DFT results

Crystal, Space group, experimental value, Functional, Remark, Result
thallium manganese indium bromide (TlMn2InBr8), "C2/m, No. 12", -, DFT-HSE06, -, size of the largest magnetic moment inside any manganese atomic sphere 4.38 Bohr magnetons
CaTi2O4-type Cr2FeO4, -, Cr2FeO4 (Fd-3m): volume 10.50 Å³/atom (diffraction), r2SCAN+U, -, volume 10 Å³ per atom
"non-crystalline La–Al–Hf–Si–O (15.4 at.% La, 10.5 at.% Al, 6.4 at.% Hf, 5.3 at.% Si and 62.3 at.% O)", -, -, r2SCAN+rVV10, a learned potential made the glass, volumetric mass density 5.64 g/cm3
CaGeSe2, R-3m, -, "r2SCAN+rVV10, without spin-orbit coupling, over all directions", -, CBM effective mass 0.29 m_e